Measured properties

- InLi (NaTl type, Fd-3m, Z = 8): volume of the conventional unit cell (measured) 312.9 Å³
- K2ReBr6 (face-centred cubic, Fm-3m, 36 atoms per cell): volume of the conventional unit cell (measured) 1118 Å³
- V5SiB2 (T2, I4/mcm, Z = 4, X-ray powder diffraction): volume of the conventional unit cell (measured) 364.2 Å³
- Ni2B (I4/mcm, 12 atoms per cell, powder XRD): volume of the conventional unit cell (measured) 104.9 Å³
- Ba2FeGe2O7 (melilite type, P-421m, Z = 2, X-ray diffraction): volume of the conventional unit cell (measured) 394.8 Å³
- NiAs2 (Pbca, 24 atoms per cell, diffraction): volume of the conventional unit cell (measured) 384.7 Å³
- H2C5S3Br2 (P21/c, 48 atoms per cell, 120 K, diffraction): volume of the conventional unit cell (measured) 844.2 Å³
- Ba8Ca8Tl7Cu12O39 (I4/mmm, 148 atoms per cell, diffraction): volume of the conventional unit cell (measured) 2046 Å³
- NdPt5 (P6/mmm, Z = 1, quoted from Pearson's handbooks): volume of the conventional unit cell (measured) 108.8 Å³
- BaGa2Sb2 (Pnma, Z = 8, 293 K, diffraction): volume of the conventional unit cell (measured) 1162 Å³
- Dy2InGe2 (P4/mbm, 10 atoms per cell, 120 K, diffraction): volume of the conventional unit cell (measured) 221.9 Å³
- Cu2FeSnS4 (stannite, I-42m, 16 atoms per cell, 300 K): volume of the conventional unit cell (measured) 319.7 Å³